With an estimate of Ce³⁺'s light (r²SCAN+U ΔSCF and a learned potential's force constants), we obtain for 6H-Ba4Ta2O9 [P6_3/m, No. 176] an estimated ΔE_Stokes(Ce³⁺) of 0.30 eV and an estimated FWHM of each of the two Ce³⁺ emission bands at room temperature of 232 meV. Calculations on rhombohedral ordered Cs0.5K0.5Br [R-3m, No. 166] (at 3 GPa) with HSE06 hybrid DFT yield a V/N of 36.5 A^3/atom. With r2SCAN meta-GGA, we obtain for Sr2Pt [P-62m] a R at λ = 450 nm of 29 %, a R at λ = 550 nm of 54 %, a R at λ = 633 nm of 61 % and a R at λ = 650 nm of 60 %. With r2SCAN meta-GGA, we obtain for hexagonal scandium ruthenium aluminum germanide (Sc3Ru3AlGe2) [P-62m, No. 189] an average imaginary part of the interband relative permittivity (800–2500 nm) of 19.